Computed values

Formula & Space group & Case & experimental value & Theory & Remark & ΔEf [eV atom⁻¹] \\
\hline
orthorhombic Ba3FeO5 & Pnma & - & - & r2SCAN+U & - & -2.50 \\
rhombohedral Mg3MoO6 & R3 & - & - & r²SCAN & - & -2.66 \\
orthorhombic GaNZr3 & Cmcm & - & - & r²SCAN & - & -1.21 \\
tetragonal FeHfMg2Rh4 & P4/mmm & - & - & r²SCAN & - & -0.66 \\
orthorhombic AlGaN2 & Pmc21 & - & - & r²SCAN & - & -1.14 \\
monoclinic C12H32N2S9 & C2 & - & - & HSE06+D3(BJ) & - & -0.17 \\
monoclinic Ca2N3Nb & C2/c & - & - & r²SCAN & - & -1.40 \\
B2 HfRu & - & - & formation enthalpy -184 kJ/mol (by calorimetry) & LAK & - & -0.94 \\
hexagonal AlGeSe & P63mc & - & - & r2SCAN+rVV10 & - & -0.57 \\
monoclinic BrHg2ISe & C2/m & - & - & r2SCAN+rVV10 & - & -0.36 \\
rhombohedral AsGeHf2 & R-3m & - & - & r²SCAN & - & -0.90 \\
monoclinic CaCu2Sn2 & C2/m & - & - & revTPSS & doubtful: it includes the strain energy of another functional's geometry & -0.35 \\
rhombohedral AsIn2P & R3m & - & - & N12 & - & -0.17 \\
chalcopyrite AgGaS2 & I-42d & - & formation enthalpy -302.8 kJ/mol (298 K, EMF) & HSE06 & - & -0.64 \\
Rb2Cd3SnP4 & Cm & - & - & r2SCAN+rVV10 & - & -0.36 \\
orthorhombic Ga2LaZn4 & Cmmm & - & - & r²SCAN & - & -0.38 \\
monoclinic Cl8NaPu2Rb & P2/m & - & - & r2SCAN+rVV10 & - & -2.35 \\
Sr4NiPtCu2P4 & Imm2 & - & - & HSE06 & - & -0.99 \\
orthorhombic Hf3Ni2Zr & Fmm2 & - & - & r²SCAN & - & -0.32 \\
tetragonal CaNiP2Rh & I-4m2 & - & - & r²SCAN & - & -0.95 \\
triclinic Ge3S3SeSn3Te2 & P1 & P1 site ordering, fraction of unlike pairs = 50% & - & PET-OMAD-S (machine-learned potential) & - & -0.28 \\
monoclinic CaCuGe3 & C2/m & - & - & r²SCAN & - & -0.31 \\
monoclinic Br8Ga2Mn & C2/m & - & - & r2SCAN+U+rVV10 & - & -1.01 \\
rhombohedral I4Rb3Tl & R-3m & - & - & r2SCAN+rVV10 & - & -1.46 \\
monoclinic BrCl4NaU & C2/m & - & - & r2SCAN+U & - & -1.98 \\
TmIrSn & P-62m & - & - & r²SCAN & - & -0.94 \\
orthorhombic Bi2Cl2SSe & Pmc21 & - & - & LDA & doubtful: it includes the strain energy of another functional's geometry & -0.76 \\
monoclinic Ge7PbSiSn & Cm & - & - & BLYP & - & 0.09 \\
Sr2ZrTaO6 & I4/m & - & - & PBEsol & - & -3.16 \\
rhombohedral K2Nb3O12Pu & R-3m & - & - & r²SCAN & - & -2.63 \\
monoclinic Se4TiTl4 & P21/c & - & - & r2SCAN+rVV10 & - & -0.76 \\
KTlWSe4 & P21/m & - & - & r2SCAN+rVV10 & - & -0.68 \\